DFT results

Within r²SCAN, Ni2PdSe4 (space group Fd-3m) is found to have a CIE 1976 lightness of 79, a colour parameter a* of 3, a CIE 1976 b* coordinate of 6 and a CIELAB chroma C* of 7. Ni<sub>5</sub>Al<sub>6</sub> (space group #71) was studied in r²SCAN, where its CIE 1976 lightness equals 70, its colour parameter a* equals 0.00, its CIE 1976 b* coordinate equals -1 and its CIELAB chroma C* equals 1. Within r2SCAN+rVV10 shifted to the HSE06 gap, C<sub>16</sub>H<sub>19</sub>N<sub>2</sub>Sb (space group #2) is found to have a n<sub>∞</sub> of 1.87, an ε<sub>inf</sub> of 3.49, a RI at 589 nm of 1.94, a long-wavelength Δn of 0.211, a birefringence at 589 nm of 0.253 and an Abbe number of 12. PdNi<sub>4</sub>AlP (space group #123) was studied in HSE, where its calculated VBM–CBM gap equals 0.0 eV. BaCrCl<sub>4</sub> (space group #12) was studied in r2SCAN+U+rVV10, where its effective mass of electrons along the crystallographic b axis equals 1.4 mₑ. amorphous In83Sn17 oxide was studied in r2SCAN+rVV10 (remark: a learned potential made the glass), where its high-frequency relative permittivity (ε<sub>∞</sub>) equals 4.49 and its zero-frequency dielectric constant equals 16.3. Within HSEsol, a Cd1 Cu2 Ge1 S1 Se3(010) slab (space group Cm, monoclinic) (8.0 Å film) is found to have a calculated direct band gap of 1.938 eV. kröhnkite-type Na<sub>2</sub>Fe(SO<sub>4</sub>)<sub>2</sub>·2H<sub>2</sub>O was studied in r2SCAN+U, where its second-order elastic constant C<sub>46</sub> equals -1.9 GPa. Within HSE, a pair made of a N dopant on an O site and a Ga-site vacancy (N<sub>O</sub>–V<sub>Ga</sub>) in beta-gallium oxide (space group #12) (remark: N_O–v_Ga can rearrange into a lower defect) is found to have a (4+/3+) transition level above the valence band of 1.73 eV and a (4+/3+) transition level below the conduction band of 2.45 eV. Within r2SCAN+D3(BJ), C<sub>10</sub>H<sub>5</sub>Cl<sub>2</sub>NO<sub>2</sub> (space group #2) (pressurized to 3 GPa) is found to have a V/N of 10 A^3/atom. Experimentally, C10H5Cl2NO2 (P-1) at ambient pressure has a volume of 11.82 Å³/atom (173 K, diffraction). KNa<sub>3</sub>(O<sub>2</sub>)<sub>4</sub> (space group #12) was studied in r2SCANh, where its largest atomic magnetic moment equals 0.31 μ_B and its μ_0M_s equals 0.00 T. Within r²SCAN, a dilute Cr solute in tetragonal WSi2 (space group I4/mmm) (remark: it replaces W; with a chemical potential of -0.94 eV for the replaced atom) is found to have an E<sub>sol</sub> relative to the pure solute element of -0.53 eV. Within r²SCAN, InGa7As8 (space group F-43m) is found to have a bulk modulus B<sub>0</sub> of 70 GPa. CaAgGe (space group P-62m) was studied in r²SCAN, where its crystallographic density D<sub>x</sub> equals 5.70 g/cc, its decomposition energy (negative if stable) equals 83 meV atom⁻¹, its cohesive energy (E<sub>coh</sub>) equals 3.39 eV per atom and its total DOS at the Fermi energy equals 0.46 per eV per atom. interstitial oxygen at the interface between C49-TiSi<sub>2</sub>(021) and Si(110) (1.19×10¹⁴ cm⁻²) was studied in r²SCAN (remark: another sort of site lies lower; an idealized interface; this method failed its lab check), where its n-type SBH modulation by the interfacial dopant, relative to the undoped contact equals -0.04 eV. Ca3Mg3Te2O12 (space group Ia-3d) (ion: Mn2+, site: Ca) was studied in a hybrid's calculation of manganese's light (HSE06 ΔSCF on r2SCAN+U's structure, scaled to measurement), where its emission energy E<sub>em</sub> of Mn²⁺ equals 2 eV.